Q: What does r²SCAN give for trigonal BiTeI (P3m1, No. 156)?
A: The formation energy is -0.42 eV atom⁻¹.
As measured, BiTeI (P3m1) has a formation enthalpy of -82.58 kJ/mol (298 K, EMF data of Aliev and Babanly 2008).

Q: What does r²SCAN+SOC give for holes in the valence band of monoclinic Cs2KRh(CN)6 (P2_1/c, No. 14) (remark: The holes are so heavy that they may hop rather than move in bands, which the calculation assumes)?
A: The 300 K Seebeck coefficient when doped to 1e+18 carriers per cubic centimeter is 760 μV/K, the 300 K Seebeck coefficient when doped to 1e+19 carriers per cubic centimeter is 561 μV/K, the 300 K Seebeck coefficient when doped to 1e+20 carriers per cubic centimeter is 362 μV/K and the 300 K Seebeck coefficient when doped to 1e+21 carriers per cubic centimeter is 153 μV/K.

Task: estimate the r²SCAN+rVV10 result for a Fm-3m PbF2(110)/I4/mmm PbF4(001) junction.
Answer: work of separation 0.238 J/m^2, shortest interatomic distance across the interface 2.67 Å and interface dipole Δ -2.02 eV

Task: estimate the r²SCAN result for Be on B's site next to Be on B's site in BN (F-43m) (remark: a level of Be_B–Be_B(0) may be missing).
Answer: (0/−1) acceptor level above the valence band 0.25 eV

Task: estimate the GGA-PBEsol result for monoclinic Cd4MgBeSe5Te (Cm, No. 8).
Answer: wavenumber of the lowest-lying optical phonon at the Brillouin zone centre (negative if imaginary) 31.81 1/cm

Task: estimate the r²SCAN+U result for rhombohedral CuNiF6 (R-3, No. 148).
Answer: hull distance 21 meV/atom and ρ_calc 4.37 g/cm³

Task: estimate the r²SCAN result for stephanite (Ag5SbS4).
Answer: ρ_calc 6.17 g/cm³, decomposition energy ΔEd (compound minus competing phases) 8 meV/atom and cohesive energy (E_coh) 3.05 eV atom⁻¹
In experiments on it, the density is 6.2 g/cm³ (stephanite).

Q: What does r²SCAN+U+rVV10 give for orthorhombic Cu2CoBr6 (Ibam, No. 72)?
A: The magnetization M is 0.00 μB/atom.